Y4PtAl3 [Pmm2, No. 25] / MACE-MPA-0 (machine-learned potential) / volume per atom: 24.2 A^3/atom
La4GeAsTe2 [P2/m, No. 10], biaxially strained by -1% in the (010) plane / PET-MAD-S 1.6 (machine-learned potential) / volume per atom: 32.0 A^3/atom
Cu4SnSb [P4mm, No. 99] / OFR2 / volume per atom: 15.6 A^3/atom
SrCa3Co2Ag2N2 [Fmmm] / PBEsol / volume per atom: 18.2 A^3/atom
B11 TiAu [P4/nmm] / rMS-RPBEl / volume per atom: 16.8 A^3/atom [lab value: TiAu (Pm-3m): volume 17.23 Å³/atom (diffraction)]
RuRh2Ga3 [P4/mmm, No. 123] / HSE06 / volume per atom: 13.4 A^3/atom
SrCaCdBr6 [P-31c, No. 163] / r2SCAN+rVV10 / volume per atom: 32.6 A^3/atom
Ga3AlN3P [R3m, No. 160] / MACE-MPA-0+D3(BJ) (machine-learned potential) / volume per atom: 13.1 A^3/atom